First-principles data

At the DFT-r2SCAN level, InTl$_2$ (space group No. 139) shows a volume of 29 Å3/atom.
According to DFT-r2SCAN, Hf$_4$SnAsN$_2$ (space group No. 187) has an interband part of Im ε(ω) at a photon energy of 0.5 eV of 52, an interband part of Im ε(ω) at a photon energy of 0.75 eV of 44, an interband part of Im ε(ω) at a photon energy of 1 eV of 28, an interband part of Im ε(ω) at a photon energy of 1.25 eV of 23, an interband part of Im ε(ω) at a photon energy of 1.5 eV of 26 and an interband part of Im ε(ω) at a photon energy of 2 eV of 21.
At the DFT (LDA) level, cubic NiAs$_2$ shows a volume of 15 Å3/atom. Measurements on NiAs2 (Pa-3) find a volume of 16.01 Å³/atom (diffraction).
At the r2SCAN+rVV10 shifted to the HSE06 gap level, Cs$_5$NbS$_4$Br$_2$ (space group No. 38) shows a direct absorption onset at α = 1 μm⁻¹ of 3.70 eV, a theoretical onset energy in excess of the band gap E$_g$ of 0.08 eV, a direct absorption onset at α = 10 μm⁻¹ of 3.77 eV, a direct-transition absorption coefficient α(589 nm) of 0.00 per μm and a theoretical maximum power conversion efficiency of a 0.5 μm thick solar cell from direct absorption of 0.6 %.
According to r2SCAN+SOC, holes in Zn2VO3(PO4) (space group Cm) has a Seebeck coefficient at room temperature and a carrier concentration of 1e+18 cm⁻³ of 587 μV K⁻¹, a Seebeck coefficient at room temperature and a carrier concentration of 1e+19 cm⁻³ of 389 μV K⁻¹, a Seebeck coefficient at room temperature and a carrier concentration of 1e+20 cm⁻³ of 198 μV K⁻¹ and a Seebeck coefficient at room temperature and a carrier concentration of 1e+21 cm⁻³ of 57 μV K⁻¹.
According to DFT-r2SCAN, a random alloy of Gd0.75Bi0.25VO4 (space group I41/amd) has a formation energy of -3.0 eV per atom.
According to DFT-r2SCAN, LaYb$_2$N$_3$ (space group No. 164) has a magnetization M of 0.0 μ_B/atom.
According to vdW-DF3-opt2, FeGaGe (space group No. 216) has a minimum optical phonon frequency ω$_{min}$ at the Γ point (imaginary modes negative) of 186.2 cm-1.
According to PBE0, spinel ZnSc$_2$S$_4$ has a formation energy of -1.8 eV per atom.
According to DFT-r2SCAN, Mn$_3$B$_4$ (space group No. 71) has a Mn 3d electron count per atom (filled states) of 5.7, a normalized first moment of the occupied Mn 3d projected density of states about E$_F$ of -2.80 eV, a B 2p electron count per atom (filled states) of 2.7 and a normalized first moment of the occupied B 2p projected density of states about E$_F$ of -5.65 eV.
At the r2SCAN+U level, ZnNiO(AsO$_4$) (space group No. 62) shows a Zn 3d electron count per atom (filled states) of 9.9, a centroid of the occupied Zn 3d PDOS (E$_{VBM}$ = 0) of -4.63 eV, a Ni 3d electron count per atom (filled states) of 8.0, a centroid of the occupied Ni 3d PDOS (E$_{VBM}$ = 0) of -3.36 eV, an As 4s electron count per atom (filled states) of 0.5 and a centroid of the occupied As 4s PDOS (E$_{VBM}$ = 0) of -9.42 eV.
According to DFT-r2SCAN, Hf$_4$C$_2$N (space group No. 12) has a L* of 68, a colour parameter a* of 2, a CIE 1976 b* coordinate of 0.00 and a CIELAB chroma C* of 2.
According to AM05, YPd$_9$In$_2$ (space group No. 123) has a density of states within about 0.4 eV of the Fermi energy of 0.733 states/eV per atom.
According to DFT-r2SCAN, HfAu2Zn (space group P4/mmm) has an interband part of Im ε(ω) at a photon energy of 0.5 eV of 29, an interband part of Im ε(ω) at a photon energy of 0.75 eV of 38, an interband part of Im ε(ω) at a photon energy of 1 eV of 36, an interband part of Im ε(ω) at a photon energy of 1.25 eV of 29, an interband part of Im ε(ω) at a photon energy of 1.5 eV of 20 and an interband part of Im ε(ω) at a photon energy of 2 eV of 8.0.
At the DFT-r2SCAN level, Ba$_2$GaNbO$_6$ (space group No. 166) shows a mean net atomic charge of Ba from Bader analysis of 1.61 e, a mean net atomic charge of Ga from Bader analysis of 1.95 e, a mean net atomic charge of Nb from Bader analysis of 2.82 e and a mean net atomic charge of O from Bader analysis of -1.33 e.
At the r2SCAN+rVV10 shifted to the HSE06 gap level, Ru(NH$_3$)$_2$(NO)Cl$_3$ (space group No. 14) shows an index of refraction at 589 nm for light polarized 14° from the c-axis of 1.81, a refractive index along the b axis at 589 nm of 2.11 and a refractive index at 589 nm for light polarized at 16° to a of 2.12.
At the MACE-MPA-0 (machine-learned potential) level, VGaO$_3$ (space group No. 194) (remark: without LO-TO splitting) shows an ω$_{max}$(Γ) of 577 cm-1.
At the DFT-r2SCAN level, Sc$_2$Ni$_4$GaGe$_3$ (space group No. 115) shows a plasma energy of 4.59 eV, a Fermi velocity v$_F$ (rms) of 4.71 ×10⁵ m/s, a λ × ρ$_0$ of 11.8 ×10⁻¹⁶ Ω m², a lowest Drude plasma frequency of 4.14 eV, a maximum plasma energy ħω_p of 4.80 eV and a figure of merit ρλ along the optimal transport axis of 10.7 ×10⁻¹⁶ Ω m².
At the r2SCAN+rVV10 level, C$_{12}$H$_9$BrN$_2$O$_2$S (space group No. 2) shows a mean atoms-in-molecules (AIM) basin volume for C of 10.2 Å3, a mean atoms-in-molecules (AIM) basin volume for H of 5.6 Å3, a mean atoms-in-molecules (AIM) basin volume for O of 17.3 Å3, a mean atoms-in-molecules (AIM) basin volume for N of 12.8 Å3, a mean atoms-in-molecules (AIM) basin volume for S of 5.6 Å3 and a mean atoms-in-molecules (AIM) basin volume for Br of 40.4 Å3.
At the DFT-r2SCAN level, In$_2$SiO$_5$ (space group No. 58) shows a modulus of rigidity of 47.2 GPa, a Young's modulus of 125 GPa, a Poisson coefficient of 0.32, a mass per unit volume of 4.90 g/cm3, a K of 109 GPa and a universal anisotropy index A^U of 0.55.
At the r2SCAN+rVV10 level, Rb$_3$SrIn$_3$I$_8$ (space group No. 166) shows a Sr–I nearest-neighbor distance of 3.29 angstrom, an In–I nearest-neighbor distance of 3.48 angstrom and a Rb–I nearest-neighbor distance of 3.61 angstrom.
At the DFT-HSE06 level, Tl$_3$La$_2$BiSe$_6$ (space group No. 12) shows a theoretical energy band gap of 1.4 eV.
At the DFT-r2SCAN level, MgFeIn$_4$ (space group No. 51) shows a plasma energy of 3.28 eV, a Fermi velocity v$_F$ (rms) of 5.21 ×10⁵ m/s, a λ × ρ$_0$ of 25.6 ×10⁻¹⁶ Ω m², a lowest Drude plasma frequency of 2.32 eV, a maximum plasma energy ħω_p of 4.21 eV and a figure of merit ρλ along the optimal transport axis of 16.4 ×10⁻¹⁶ Ω m².
According to DFT-HSE06, Fe$_3$O$_2$(BO$_3$) (space group No. 55) has a theoretical minimum direct band gap of 1.55 eV.
According to MACE-MPA-0 (machine-learned potential), Sr5Bi2OSe (space group P4/mmm) has an elastic stiffness coefficient c$_{44}$ of 20.02 GPa, a ν$_{VRH}$ of 0.232, an aggregate compressional wave velocity V$_P$ of 3.607 km/s, a v$_t$ (polycrystal) of 2.131 km/s and a θ$_D$ from the mean sound velocity of 220.5 K.
According to DFT-r2SCAN, Nb2MnCo9 (space group P4/mmm) has a mean net atomic charge of Nb from Bader analysis of 1.18 e, a mean net atomic charge of Mn from Bader analysis of 0.50 e and a mean net atomic charge of Co from Bader analysis of -0.32 e.
According to DFT-r2SCAN, MgPd$_2$Al (space group No. 225) has a bare conduction-electron plasma energy E$_p$ of 8.24 eV, an energy of the lowest-lying plasmon of 15.83 eV, a −ε$_1$/ε$_2$ at 633 nm of 2.5, a solar absorptivity of the opaque material of 23 %, a daylight transmittance of a 10 nm film of 60 % and an average interband dielectric loss factor ε″ over the 800–2500 nm band of 1.7.
According to DFT-r2SCAN, LiPd$_2$In (space group No. 139) has an interband part of Im ε(ω) at a photon energy of 0.5 eV of 27, an interband part of Im ε(ω) at a photon energy of 0.75 eV of 33, an interband part of Im ε(ω) at a photon energy of 1 eV of 23, an interband part of Im ε(ω) at a photon energy of 1.25 eV of 17, an interband part of Im ε(ω) at a photon energy of 1.5 eV of 13 and an interband part of Im ε(ω) at a photon energy of 2 eV of 9.8.
At the DFT-r2SCAN level, Pt2InBi2 (space group P21/m) shows a L* of 81, a colour parameter a* of -1, a CIE 1976 b* coordinate of 6 and a CIELAB chroma C* of 6.
At the r2SCAN+rVV10 level, Pnma NdBO3(011) on P42/mnm SnO2(101) shows a W$_{sep}$ of 1.43 J/m², a shortest interatomic distance across the interface of 2.11 angstrom and a dipole-induced potential shift at the interface of -2.60 eV.
According to r2SCAN+SOC, holes in CsAsF6 (space group R-3) (remark: The holes are so heavy that they may hop rather than move in bands, which the calculation assumes) has a Seebeck coefficient at room temperature and a carrier concentration of 1e+18 cm⁻³ of 892 μV K⁻¹, a Seebeck coefficient at room temperature and a carrier concentration of 1e+19 cm⁻³ of 694 μV K⁻¹, a Seebeck coefficient at room temperature and a carrier concentration of 1e+20 cm⁻³ of 495 μV K⁻¹ and a Seebeck coefficient at room temperature and a carrier concentration of 1e+21 cm⁻³ of 297 μV K⁻¹.
At the DFT-r2SCAN level, Li$_4$P$_2$O$_7$ (space group No. 2) shows a vibrational Helmholtz free energy at 50 K of 94 meV/atom, a vibrational Helmholtz free energy at 100 K of 93 meV/atom, a vibrational Helmholtz free energy at 200 K of 87 meV/atom, a vibrational Helmholtz free energy at 298 K of 75 meV/atom, a vibrational Helmholtz free energy at 600 K of 9 meV/atom and a vibrational Helmholtz free energy at 1000 K of -131 meV/atom.